Computed values

Crystal; Space group; Case; Theory; Remark; Result; measured
Ir4Rh4Zn4Al3Ga; P-42m; -; PBEsol+DMFT; -; "maximum long-time d-shell magnetic moment in the paramagnetic phase 0.043 μ_B; maximum equal-time d-shell moment 1.109 μ_B; m*/m_band 1.048"; -
Ba3PtO5; P4/mbm; -; r2SCAN; -; "μ_0M 0.14 T; electron spin polarisation at ε_F -100 %"; -
anti-Th3P4-type Gd4Sb3; -; 121Sb Mössbauer spectrum; r²SCAN+rVV10; -; "Sb isomer shift relative to InSb 1.61 mm/s; e²qQ for Sb -2.95 mm/s; antimony electric field gradient (V_zz) 6.72 ×10²¹ V/m²; η_Q(Sb) 0.00"; -
8H-silicon carbide; P63mc; under 4 GPa pressure; r2SCAN; without LO-TO splitting; top zone-centre optical mode 983 cm^-1; SiC (3-layer polytype, F-43m) at ambient pressure: highest zone-centre phonon = 795 cm⁻¹ (Raman)